Calculated properties

PbFCl-type SrFBr by GGA-PBEsol -> mean atomic volume 21.3 Å3/atom
tetragonal titanium diantimonide (space group I4/mcm, tetragonal) by r²SCAN -> mean atomic volume 21.7 Å3/atom; vs experiment: volume 21.51 Å³/atom (293 K, diffraction)
FeVO4 (space group Cmmm) by r²SCAN+U -> mean atomic volume 11.7 Å3/atom; vs experiment: FeVO4 (Cmcm): volume 11.86 Å³/atom (diffraction)
tetragonal Th2Ni2SnBi (space group P-4m2, tetragonal) by r²SCAN -> mean atomic volume 24.0 Å3/atom
antifluorite beryllium carbide, at 15 GPa by RPBE -> mean atomic volume 6.5 Å3/atom; vs experiment: Be2C (Fm-3m) at ambient pressure: volume 6.77 Å³/atom (diffraction)
triclinic (CH5N)(C2N2S4) (space group P1, triclinic) by r²SCAN+D4 -> mean atomic volume 15.2 Å3/atom
hexagonal SiSn (space group P6_3mc, hexagonal), +0.75% biaxial strain in the (0001) plane by r²SCAN -> mean atomic volume 27.5 Å3/atom
O3-NaScO2 (space group R-3m) by PET-OMat-S (machine-learned potential) -> mean atomic volume 12.0 Å3/atom; vs experiment: volume 11.77 Å³/atom (diffraction)
trigonal HfWSi (space group P3m1, trigonal) by GGA-PBEsol -> mean atomic volume 17.4 Å3/atom
orthorhombic iridium (space group Cmcm, orthorhombic) by MACE-MPA-0 (machine-learned potential) -> mean atomic volume 14.4 Å3/atom; vs experiment: Ir (Fm-3m): volume 14.15 Å³/atom (diffraction)
tetragonal InAl2P2As (space group I-4m2, tetragonal) by LDA -> mean atomic volume 22.2 Å3/atom
L10 AuCu (space group P4/mmm, tetragonal), at 3 GPa by r²SCAN -> mean atomic volume 14.3 Å3/atom; vs experiment: AuCu (P4/mmm) at ambient pressure: volume 14.39 Å³/atom (diffraction)